Simulation summary

NaTaVO5 (C2/c) by r2SCAN+U => V$_{zz}$ at the Na nucleus 1.28 ×10²¹ V/m², EFG asymmetry parameter η at the Na site 0.50, magnitude of e²qQ/h at the Na site 3.21 MHz, highest zero-field quadrupole resonance frequency of the Na nuclei 1.67 MHz, V$_{zz}$ at the Ta nucleus -16.4 ×10²¹ V/m², EFG asymmetry parameter η at the Ta site 0.19
Ta2Pd3S8 (Pbam) by r2SCAN => V$_{zz}$ at the Ta nucleus -18.4 ×10²¹ V/m², EFG asymmetry parameter η at the Ta site 0.37, magnitude of e²qQ/h at the Ta site 1410 MHz, highest zero-field quadrupole resonance frequency of the Ta nuclei 298 MHz
ZnInAlTe4 (I-4), Ge substituting for Al, 1 in 5 by DD-r2SCANH => computed widest DOS gap near the Fermi level E$_{F}$ 0.902 eV, computed energy of the lowest unoccupied state relative to the highest occupied state 0.876 eV, total magnetic moment per cell 1 μB, largest atomic spin magnetic moment 0.118 μB
YPtSb (F-43m) by r2SCAN+rVV10 => cell volume per atom 23.5 Å^3/atom; vs experiment: volume = 23.05 Å³/atom (diffraction)
Ti$_{3}$Te$_{2}$ (I4/mmm), freestanding sheet, 2L by vdW-DF-cx => D(E) averaged from about 0.2 eV below to about 0.2 eV above E$_{F}$ 0.845 states/eV per atom
CaRh$_{2}$Ge (P6$_{3}$/mmc) by r2SCAN => 4d orbital population per Rh atom (occupied states) 8.5, mean energy of the filled rhodium 4d states measured from the Fermi level -2.30 eV, 4s orbital population per Ge atom (occupied states) 1.4, mean energy of the filled germanium 4s states measured from the Fermi level -9.33 eV, 4p orbital population per Ge atom (occupied states) 2.8, mean energy of the filled germanium 4p states measured from the Fermi level -3.83 eV
Ga8SbAs7 (F-43m), Mg on Ga's site, site 16e at 0.62 0.62 0.62, in the growth that favours it most by r2SCAN with HSE06 band edges => formation energy at the VBM for charge state 0 0.80 eV, formation energy at the VBM for charge state -1 0.83 eV
SrAgBi (P6$_{3}$mc) by SevenNet-0 (machine-learned potential) (remark: without LO-TO splitting) => maximum zone-center phonon frequency (no LO-TO splitting) 96 cm^-1
MgGe$_{2}$As$_{2}$ (I4$_{1}$/amd) by r2SCAN => density 4.33 g/cc, energy relative to competing phases 67 meV atom⁻¹, E$_{coh}$ 3.27 eV atom⁻¹, DOS at the Fermi level 0.13 per eV per atom
SrIn3 (P63/mmc) by r2SCAN => average Bader volume of Sr 20.9 Å^3, average Bader volume of In 31.6 Å^3
CaMg$_{2}$AsP (P$\bar{3}$m1), superlattice with 2/2 periodicity by PBEsol => ε$_{∞}$ (isotropic average) 8.643, average lattice thermal conductivity at 300 K 4.997 W/(m·K), κ$_{L}$ perpendicular to c at 300 K 5.578 W/(m·K), κ$_{L}$,c(300 K) 3.836 W/(m·K), average lattice thermal conductivity of the isotopically pure crystal at 300 K 5.058 W/(m·K), orientationally averaged refractive index in the long-wavelength limit 2.940
Rb$_{2}$NaVS$_{4}$ (Fddd) by r2SCAN+rVV10 => electron effective mass m$_{e}$* along the a direction 1.4 m₀, m$_{e}$* along c 3.0 m₀, electron effective mass along [010] 6.9 m₀
Rb$_{3}$LiU$_{3}$Se$_{8}$ (R$\bar{3}$m) by r2SCAN+rVV10 shifted to the HSE06 gap => computed optical absorption onset relative to E$_{g}$ 0.04 eV, direct absorption onset at α = 10 μm⁻¹ 2.32 eV, optical absorption coefficient for vertical transitions at a wavelength of 589 nm 0.00 per μm, limiting efficiency of a 0.5-micrometre-thick solar cell based on the direct absorption spectrum 16.6 %
LiFeF$_{6}$ (R$\bar{3}$) by HSE06 => net spin moment 0.38 Bohr magnetons per atom
Sr$_{2}$PtAuAl$_{4}$ (Amm2) by r2SCAN => elastic stiffness C11 119 GPa, elastic stiffness C12 53.5 GPa, elastic stiffness C13 27.0 GPa, elastic stiffness C22 152 GPa, elastic stiffness C23 28.5 GPa, elastic stiffness C33 85.3 GPa
TcBr$_{4}$ (P2/c) by r2SCAN+rVV10 shifted to the HSE06 gap => RI at 589 nm (vibration direction 25° from a) 2.63, b-axis refractive index at 589 nm 2.80, refractive index at 589 nm at 43° to the c axis 2.80